{"compound": "TaNbO5", "space_group": "Pnma", "method": "HSE06", "theoretical direct band gap [eV]": 3.94, "theoretical band gap with SOC [eV]": 3.93, "theoretical lowest direct bandgap including spin-orbit interaction [eV]": 3.93}
{"compound": "YCmCl6", "space_group": "C2", "method": "HSE06", "theoretical direct band gap [eV]": 5.77, "theoretical band gap with SOC [eV]": 5.17}
{"compound": "Cs2CeTe3O12", "space_group": "R-3m", "method": "HSE06", "theoretical direct band gap [eV]": 3.41, "theoretical band gap with SOC [eV]": 3.37, "theoretical lowest direct bandgap including spin-orbit interaction [eV]": 3.37}
{"compound": "Zn5Se4S", "space_group": "R3m", "method": "HSE06", "theoretical direct band gap [eV]": 2.46, "theoretical band gap with SOC [eV]": 2.32, "measured": "ZnS0.2Se0.8 (P63mc): band gap 2.84 eV (nanostructure, UV-vis absorption edge)"}